Within HSE, Ag$_5$SiO$_4$ in Pnnm is found to have a theoretical direct band gap of 1.79 eV and a theoretical E$_{gap}$ with SO coupling of 1.52 eV.
Within HSE, Na2VF6 in C2/m is found to have a theoretical direct band gap of 3.29 eV.
C12H12BIN8Pb in P-1 was studied in HSE, where its theoretical direct band gap equals 4.57 eV, its theoretical E$_{gap}$ with SO coupling equals 3.97 eV and its theoretical lowest direct bandgap including spin-orbit interaction equals 4.00 eV.
Within HSE, LiSr$_3$TcO$_6$ in R-3c is found to have a theoretical direct band gap of 1.67 eV.
BaGe$_6$N$_8$ in Imm2 was studied in HSE, where its theoretical direct band gap equals 4.56 eV and its theoretical E$_{gap}$ with SO coupling equals 4.19 eV.
PaO$_2$I in Cmcm was studied in HSE, where its theoretical direct band gap equals 2.80 eV, its theoretical E$_{gap}$ with SO coupling equals 2.54 eV and its theoretical lowest direct bandgap including spin-orbit interaction equals 2.58 eV.
Cu$_5$GaO$_3$S in P-1 was studied in r²SCAN+rVV10, where its theoretical direct band gap equals 0.21 eV.
Within HSE, CaPbAc$_2$O$_6$ in P2$_1$/c is found to have a theoretical direct band gap of 4.26 eV, a theoretical E$_{gap}$ with SO coupling of 3.79 eV and a theoretical lowest direct bandgap including spin-orbit interaction of 4.18 eV.
C$_3$H$_7$NS in P2$_1$2$_1$2$_1$ was studied in HSE, where its theoretical direct band gap equals 3.83 eV and its theoretical E$_{gap}$ with SO coupling equals 3.80 eV.
TlBaPS$_4$ in P2$_1$/m was studied in HSE, where its theoretical direct band gap equals 3.03 eV, its theoretical E$_{gap}$ with SO coupling equals 2.92 eV and its theoretical lowest direct bandgap including spin-orbit interaction equals 2.95 eV.
SrNb$_2$O$_6$ in P6$_3$/mcm was studied in r²SCAN, where its theoretical direct band gap equals 4.19 eV. In experiments on SrNb2O6 (P21/c), the band gap is 4.18 eV (powder, UV-vis diffuse reflectance absorption edge).
Within r²SCAN, SrScAsO in Pmc21 is found to have a theoretical direct band gap of 1.85 eV.